Simulation summary

| Crystal | Space group | Theory | Remark | K$_{0}$ [GPa] | measured |
|---|---|---|---|---|---|
| RbNpS$_{2}$O$_{8}$ | #14 | r2SCAN | - | 32 | - |
| VBi$_{2}$CsO$_{6}$ | #2 | r²SCAN+rVV10 | - | 33 | - |
| Cu2Sb | P4/nmm | r²SCAN+rVV10 | - | 108 | - |
| Er7Au2Te2 | C2/m | r2SCAN | - | 67 | - |
| Mg2Y3Zn | P-3m1 | HSE06 | - | 48 | - |
| CsAcF4 | P4/mmm | r2SCAN | - | 51 | - |
| BiSnZr | #129 | r²SCAN+rVV10 | - | 90 | - |
| MgSe (magnesium selenide) | #194 | rev-vdW-DF2 | - | 50 | MgSe (Fm-3m): bulk modulus 62.8 GPa (powder, energy-dispersive X-ray diffraction under pressure) |
| IrGaCa$_{2}$O$_{6}$ | #12 | r2SCAN | - | 184 | - |
| CrSbO4 | Cmmm | r²SCAN+U | - | 222 | - |
| ZrScP$_{2}$ | #123 | r2SCAN | - | 123 | - |
| VMgGe | #129 | HSE06 | - | 100 | - |
| Na4MoO5 | P-1 | r2SCAN | - | 54 | - |
| Mg$_{2}$SiTe$_{4}$ | #121 | WC | doubtful: the differences between the cells may be largely numerical noise or rounding | 27 | - |
| AlZn$_{3}$Zr$_{4}$ | #123 | r2SCAN | - | 109 | - |
| CaNiRuSi2 | I-4m2 | r2SCAN | - | 124 | - |
| V$_{5}$O$_{12}$ | #14 | r²SCAN+U | - | 48 | - |
| Al$_{5}$Ir$_{4}$Nb | #123 | r2SCAN | - | 221 | - |
| Ga$_{2}$YbSe$_{4}$ | #66 | r²SCAN+rVV10 | - | 43 | - |
| GdSO$_{4}$Cl | #14 | r2SCAN | - | 67 | - |
| ZnLi$_{2}$GeS$_{4}$ | #121 | PBEsol | - | 49 | - |
| BiNi2SnO6 | R3 | r²SCAN+U | - | 160 | - |
| InPtSc$_{2}$ | #225 | r2SCAN | - | 109 | - |
| AlGaSb$_{2}$ | #25 | PET-MAD-S 1.6 (machine-learned potential) | - | 50 | - |